fergusonite LaNbO₄ (space group C2/c), pressure: 12 GPa
functional: GGA-PBEsol
lowest ω_opt(Γ) (< 0 if imaginary): 125.3 cm-1
mean linear expansion coefficient α at 300 K: 5.260 ×10⁻⁶ K⁻¹
Grüneisen parameter at 300 K: 1.156
isobaric heat capacity at 300 K: 113.88 J/(mol K)
S(298.15 K): 112.02 J/(mol K)
expt.: LaNbO4 (C2/c) at ambient pressure: linear thermal expansion coefficient 16 10⁻⁶/K (polycrystal, 100% dense, 323 to 773 K, dilatometry)

NiCuAl₂ (space group P6̄m2)
functional: GGA-PBEsol
lowest ω_opt(Γ) (< 0 if imaginary): 116.2 cm-1
mean linear expansion coefficient α at 300 K: 14.04 ×10⁻⁶ K⁻¹
CTE perpendicular to c at 300 K: 17.21 ×10⁻⁶ K⁻¹
linear thermal expansion coefficient parallel to the c axis at 300 K: 7.713 ×10⁻⁶ K⁻¹
Grüneisen parameter at 300 K: 1.917
isobaric heat capacity at 300 K: 93.12 J/(mol K)